r²SCAN predicts that the (001) face of Ce1 Ge2 Ni1 (space group Cmcm, No. 63) (Ce1 Ge2 Ni1 termination above Ce1 Ge2 Ni1) has a tensile surface stress τ averaged over in-plane directions of 2.0 N/m.
rVV10 predicts that ordered AgGaS₁.₅Te₀.₅ (space group P3m1, No. 156) (on the lattice of In2Ga2S3Te) has a lowest q = 0 optical phonon frequency ν_opt (minus sign if imaginary) of 10.94 1/cm.
HSE06+BSE predicts that anatase TiO2 (space group I41/amd) has an electron–hole binding energy of the lowest direct excitonic state of 0.332 eV, an E_opt (first bright exciton) of 3.681 eV and a n(589 nm) with excitonic effects of 2.544. As measured, TiO2 (I41/amd) has a refractive index of 2.554 (anatase, at 589 nm). As measured, TiO2 (I41/amd) has an exciton binding of 0.18 eV (for the direct exciton, relative to the direct gap, at 20 K, by photoemission and ellipsometry, on an n-doped single crystal).
r²SCAN predicts that Ca1 Cu1 Ge2 O6 (space group C2/c, No. 15) has a Ca-site V_zz of -3.35 ×10²¹ V/m², a η of the EFG at Ca of 0.95, a size of the Ca NMR quadrupolar coupling C_Q of 3.31 MHz, a highest Ca NQR frequency of 0.640 MHz, a Cu-site V_zz of 22.4 ×10²¹ V/m² and a η of the EFG at Cu of 0.06.
r²SCAN predicts that Ag1 Cu1 Mg1 Rh1 (space group F4̄3m, No. 216) has a per-atom electron population of the occupied Rh(4d) states of 8.9, a DOS-weighted average of E − E_F over occupied Rh 4d states of -1.84 eV, a per-atom electron population of the occupied Cu(3d) states of 9.8, a DOS-weighted average of E − E_F over occupied Cu 3d states of -2.41 eV, a per-atom electron population of the occupied Ag(4d) states of 9.8 and a DOS-weighted average of E − E_F over occupied Ag 4d states of -5.40 eV.
r²SCAN gives Cr5 Ir1 (space group P4/mmm, No. 123) an intraband plasma frequency of 2.58 eV, a r.m.s. Fermi speed of 2.11 ×10⁵ m/s, a ρλ of 18.3 ×10⁻¹⁶ Ω m², a minimum plasma frequency of 2.13 eV, a largest principal value of ω_p of 2.77 eV and a best-axis ρλ of 15.6 ×10⁻¹⁶ Ω m².
r²SCAN gives Al2 Sc1 Zn1 (space group P4/mmm, No. 123) a net magnetization of 0.0 μ_B/atom.
r²SCAN predicts that Co2 Ge1 Zr2 (space group C2/c, No. 15) has a size of the Co NMR quadrupolar coupling C_Q of 31.5 MHz, a highest Co NQR frequency of 6.16 MHz, a Ge-site V_zz of -4.66 ×10²¹ V/m², a η of the EFG at Ge of 0.68, a size of the Ge NMR quadrupolar coupling C_Q of 22.1 MHz and a highest Ge NQR frequency of 3.54 MHz.
r²SCAN gives Sc5AuGa4 (space group P4/mmm) a DOS at the Fermi level of 0.51 per eV per atom.
r²SCAN gives ZrVB2 (space group Amm2) a Zr 4d partial density of states at the Fermi level per eV per Zr atom of 0.44, a V 3d partial density of states at the Fermi level per eV per V atom of 0.75 and a B 2p partial density of states at the Fermi level per eV per B atom of 0.055.
r2SCAN+rVV10 predicts that Fe4 S5 (space group P4/n, No. 85) has an energy above the convex hull of 7 meV atom⁻¹, a cohesive energy of 4.44 eV/atom and a density ρ of 3.52 g/cm^3.
r²SCAN gives the 193Ir Mössbauer parameters of Ir3 Ni1 Sb4 Sr2 (space group P4̄m2, No. 115) a mean IS (vs. metallic Ir) of -0.19 mm/s.
B3LYP predicts that tremolite (Ca₂Mg₅Si₈O₂₂(OH)₂) has an electronic contribution to the dielectric constant of 2.53.
r2SCAN+U gives MnZr(AsO4)2 (space group I-4m2) a highest phonon frequency ω_max of 953 1/cm, a highest long-wavelength LO phonon frequency ω_LO of 925 1/cm, an average phonon wavenumber of 398 1/cm, a Debye temp. (from avg. phonon frequency) of 764 K, a maximum phonon gap of 233 1/cm and a zero-point energy correction of 74.0 meV atom⁻¹.
HSE gives Mo4 Nb1 Ti1 (space group Cmm2, No. 35) a near-Fermi-level density of states (DOS, window half-width ≈ 0.2 eV) of 0.629 states/eV per atom.
r2SCAN+rVV10 gives NaInTe2 (space group I4/mcm) a density ρ of 5.28 g/cm^3, an energy relative to competing phases of -18 meV atom⁻¹ and a cohesive energy of 2.91 eV/atom.
r²SCAN predicts that Y5AgS8 (space group I-4) has a C16 of -14.9 GPa.
r2SCAN+rVV10 gives P-6m2 WN(10-10) on I41/amd ZrSiO4(110) (remark: this method failed a lab check: work of separation) an ideal work of separation of 1.16 J/m².
r²SCAN gives Ni1 Pt1 (space group C2/m, No. 12) a N(E_F) including spin-orbit coupling of 1.01 per eV per atom and a cohesive energy with SOC of 4.95 eV/atom.
r²SCAN gives HgTe (space group F-43m) (-4.5% biaxial strain in the (001) plane, other dimensions held) (remark: without LO-TO splitting) a highest phonon wavenumber at q = 0 (without LO–TO splitting) of 129 1/cm. As measured, HgTe (zinc blende, F-43m) has a highest zone-centre phonon of 116 cm⁻¹ (film, 1.5 K, resonant Raman scattering).
PET-OMAD-S (machine-learned potential) gives Co1 Ge1 V1 (space group P6₃/mmc, No. 194) (-1.6% biaxial strain in the (0001) plane) an E_strained − E_unstrained of 8.482 meV atom⁻¹ and a mean biaxial stress (tension positive) of -6.997 GPa.
r2SCAN+rVV10 predicts that Ge1 La1 O1 Ru1 (space group P4/nmm, No. 129) has a shortest Ru–Ge distance of 2.39 Å and a shortest La–O distance of 2.41 Å.
r2SCAN+rVV10 gives Mn2 Nb1 S6 (space group C2/m, No. 12) a cell volume per atom of 19 Å^3/atom.
r²SCAN gives cubic double perovskite Ba₂YBiO₆ an average QTAIM atomic volume of Ba of 23.9 Å^3, an average QTAIM atomic volume of Y of 11.7 Å^3, an average QTAIM atomic volume of Bi of 11.8 Å^3 and an average QTAIM atomic volume of O of 14.7 Å^3.
HSE gives a Ge atom occupying a Ga lattice site in Ga1 Hf5 Sb3 (space group P6₃/mcm, No. 193) (1 in 4) a substitutional energy of -0.2 eV.
r2SCAN+rVV10 gives As1 O3 Sb1 (space group P2₁/c, No. 14) a cell volume per atom of 17 Å^3/atom. In experiments on it, the volume is 16.33 Å³/atom (diffraction).
HSE gives Cu1 Ir1 O4 (space group I4₁md, No. 109) a magnitude of the largest Cu magnetic moment within atomic spheres of 1.03 Bohr magnetons, a magnitude of the largest Ir magnetic moment within atomic spheres of 0.72 Bohr magnetons and a magnitude of the largest O magnetic moment within atomic spheres of 0.19 Bohr magnetons.
DFT-LDA predicts that C₁₀H₁₂O₈ (space group P1̄, No. 2) (at 4 GPa) (remark: doubtful) has an effective mass of electrons of 3.84 mₑ.
r2SCAN with HSE06 band edges gives a H interstitial defect in Ca1 Mg1 Si1 (space group Pnma, No. 62) (in the growth that favours it most) (remark: further charges may be stable) a midgap formation energy of 0.82 eV.
r2SCAN+rVV10 predicts that bixbyite Dy₂O₃ (110)/cubic CdF₂ (110) has an ideal work of separation of 2.30 J/m², a shortest nearest-neighbor distance across the interface of 2.15 Å and an interface dipole barrier of -0.69 eV.
HSE gives the (110) face of Ga1 Mn1 Ni1 Ru1 (space group F4̄3m, No. 216) (8.3 Å film) (remark: doubtful: it includes the strain energy of another functional's geometry) an E_surf of 1.9 J/m².
r²SCAN gives Y2Co3Ru (space group R-3m) a formation energy of -0.2 eV/atom.